Calculated properties

Crystal  Symmetry  Case  Functional  Remark  Result  expt.
MnC₂O₆  R3̄  2D sheet, 1 monolayer  HSE06  -  largest spin moment on one atom 2.822 μB  -
Sr₂FeTaO₆  P4/mmm  +3% biaxial strain parallel to (001), zero out-of-plane strain  HSE06  -  largest spin moment on one atom 4.257 μB  -
BaLaCoRuO6  I-4  -  HSE06  -  largest spin moment on one atom 2.707 μB  -
Rb₂MnBr₄  I4/mmm  -  r2SCAN  not the ground state  largest spin moment on one atom 4.625 μB  -
ZnP₂O₄H₄  Pmma  neutral native P interstitial, supercell size: 44 atoms  r²SCAN+D3(BJ)  doubtful  largest spin moment on one atom 0.129 μB  -
CsNaMnH₆  F4̄3m  -  HSE06  -  largest spin moment on one atom 3.245 μB  -
CsNpAgS₃  Cmcm  -  HSE06  -  largest spin moment on one atom 2.932 μB  -
NbCr₂Se₅S  Cm  [010] axis strained by +1%, remaining dimensions unchanged  HSE06  -  largest spin moment on one atom 3.042 μB  -
Ca₂RuAgO₆  R3  -  HLE16  -  largest spin moment on one atom 1.414 μB  -
Sc₂ZnVO₆  P1  -  r²SCAN+rVV10  -  largest spin moment on one atom 0.790 μB  -
gamma-Ni₂SiO₄  -  +3% biaxial strain parallel to (111), zero out-of-plane strain  r²SCAN0  -  largest spin moment on one atom 1.770 μB  unstrained Ni2SiO4 (Pnma): ordered moment = 2.03 μB (for Ni, 2 K, neutron powder diffraction)
FeWO4Cl  Pmmn  spins up-down-up-down  LDA  -  largest spin moment on one atom 3.842 μB; energy relative to the parallel start -38.55 meV per Fe atom  -
TiTaNb₂Co₈  P4̄m2  -  LDA  doubtful  largest spin moment on one atom 0.003 μB  -
UPS  P4/nmm  -  HSE12s  -  largest spin moment on one atom 2.009 μB  ordered moment = 1.6 μB (ZrSiS type, for U)
CoGaB₂O₆  R3̄  AFM, alternating (101̄0) planes  SOGGA11  -  largest spin moment on one atom 0.000 μB  -
Na2AuCoO4  Pm  -  PBEsol+SOC  -  largest spin moment on one atom 1.490 μB; largest orbital moment on one atom, in size 0.141 μB  -